r2SCAN run on AgHfB (No. 164) finished: density of electronic states at ε_F = 0.35 per eV per atom
BLYP run on La2PbSe3 (No. 164) finished: density of states N(E) averaged over approximately E_F ± 0.2 eV = 0.634 states/eV per atom
r2SCAN run on Al4Li (No. 65) finished: bulk modulus B = 73 GPa
r²SCAN+rVV10 run on LiFrS (No. 129) finished: conduction-band density-of-states effective mass = 0.45 m_0, conduction band effective density of states N_c at 300 K = 7.5e+18 cm^-3, CB1–CB2 separation = 0.01 eV, effective hole mass = 1.7 m_0, m_h* (DOS) = 8.6 m_0, effective density of states in the valence band at 300 K = 6.3e+20 cm^-3
WC run on SnAgBa (No. 187) finished: frequency of the lowest Γ-point optical mode (negative values denote imaginary frequencies) = 83.89 cm-1
r²SCAN+rVV10 run on La3Ba5Se8 (No. 166) finished: normalized first moment of the occupied Se 4p projected density of states about E_F = -3.90 eV
PBEsol run on SiO2 (No. 72), -1.2% biaxial strain in the (010) plane finished: theoretical minimum direct energy gap = 5.766 eV; vs expt.: unstrained SiO2 (P42/mnm): optical gap 8.75 eV (single crystal, 290 K, optical absorption threshold)
r2SCAN run on Ba2LaSbO6 (C2/m) finished: r2SCAN band gap without spin-orbit coupling = 4.79 eV
HSE06 run on PuHgH2Cl8 (No. 2) finished: theoretical minimum direct band gap = 2.48 eV
r²SCAN+rVV10 run on InTeCl (C2/m) finished: density = 4.476 g/cm³, mean nearest-neighbor separation = 2.549 angstrom, cell parameter a = 14.53 angstrom, cell parameter along the b axis = 4.391 angstrom, lattice parameter c = 7.064 angstrom, angle β between the conventional lattice vectors a and c = 113.8 degrees
r2SCAN run on Ba2MgTeO6 (Fm-3m), (100) surface, ending in half a plane of Ba over O, from the bulk band edges finished: surface ionization potential (IP) = 4.20 eV
r2SCAN run on Zn6Ag6Ca (No. 71) finished: ħω_p = 5.89 eV, rms Fermi velocity ⟨v_F²⟩^(1/2) = 8.52 ×10⁵ m/s, product of resistivity and mean free path = 12.8 ×10⁻¹⁶ Ω m², minimum plasma frequency = 5.73 eV, largest principal value of ω_p = 6.02 eV, best-axis ρλ = 12.3 ×10⁻¹⁶ Ω m²
r2SCAN run on Zr2Hf2As (No. 164) finished: frequency of the lowest Γ-point optical mode (negative values denote imaginary frequencies) = 64.96 cm-1
r2SCAN run on Ga2Ta2Hf (No. 127) finished: occupation n_5d per Hf atom = 3.0, normalized first moment of the occupied Hf 5d projected density of states about E_F = -1.71 eV, occupation n_5d per Ta atom = 4.1, normalized first moment of the occupied Ta 5d projected density of states about E_F = -1.84 eV, occupation n_4s per Ga atom = 1.0, normalized first moment of the occupied Ga 4s projected density of states about E_F = -7.22 eV
r²SCAN with HSE06 band edges run on RbZnH2Se2O6Cl (No. 13), vacancy on the rubidium sublattice (V_Rb), in the growth that favours it most (remark: further charges may be stable) finished: defect formation enthalpy with the Fermi energy at midgap = 0.45 eV
r2SCAN run on In3CuNi2Mg3 (No. 189) finished: mean Bader charge on magnesium atoms = 1.55 e, mean Bader charge on nickel atoms = -0.86 e, mean Bader charge on copper atoms = -1.71 e, mean Bader charge on indium atoms = -0.41 e
PET-OMAD-S (machine-learned potential) run on CdMg3O4 (R-3m) finished: V/N = 10.3 A^3/atom
r2SCAN run on ScNi4Ga (Cmmm) finished: unscreened Drude plasma energy = 4.04 eV, minimum Drude plasma frequency over polarization directions = 3.87 eV, energy of the lowest-lying plasmon = 13.81 eV, −Re(ε)/Im(ε) at a wavelength of 633 nm = 0.36, absorptance averaged over the solar spectrum in the opaque limit = 35 %, visible transmittance T_vis at a film thickness of 10 nm = 25 %
r2SCAN run on ZnMg30CaO32 (No. 123) finished: mean Bader charge on calcium atoms = 1.47 e, mean Bader charge on magnesium atoms = 1.74 e, mean Bader charge on zinc atoms = 1.30 e, mean Bader charge on oxygen atoms = -1.72 e
r2SCAN run on Ni3Cu (P-6m2) finished: highest spin moment in any atom-centred sphere = 0.81 μ_B
HSE06 run on MnLiP (No. 129) finished: maximum local magnetic moment = 4.17 μ_B, net magnetization = 0.00 T
r²SCAN with HSE06 band edges run on MgZn2As2O8 (No. 14), aluminum replacing zinc (Al_Zn), in the growth that favours it most finished: defect formation enthalpy with the Fermi energy at midgap = 0.00 eV
r²SCANh run on Ti2ZrZn3N6 (No. 36) finished: total magnetic moment per atom = 0.00 Bohr magnetons per atom
r2SCAN run on TaCrAl (Amm2) finished: mean Bader charge on tantalum atoms = 0.44 e, mean Bader charge on chromium atoms = -0.95 e